In experiments on RuIn3 (P42/mnm), the thermal conductivity is 5.5 W/(m K) (300 K, less the electrons' part, lattice part) and the thermal conductivity is 2 W/(m K) (polycrystal, 290 K, steady state). HSE06 hybrid DFT gives RuIn3 [P42/mnm] a lattice thermal conductivity along a at 300 K by the Boltzmann equation in HSE06 of 4.53 W/(m K), a lattice thermal conductivity along b at 300 K by the Boltzmann equation in HSE06 of 4.53 W/(m K), a lattice thermal conductivity along c at 300 K by the Boltzmann equation in HSE06 of 3.79 W/(m K), a free path beyond which half of the heat is carried at 300 K by the Boltzmann equation in HSE06 of 54.6 nm, a mean lattice thermal conductivity with one isotope of each element at 300 K by the Boltzmann equation in HSE06 of 4.30 W/(m K) and a share of the heat-carrying phonons' scattering that is by four-phonon collisions at 300 K by the Boltzmann equation in HSE06 of 4.7 %.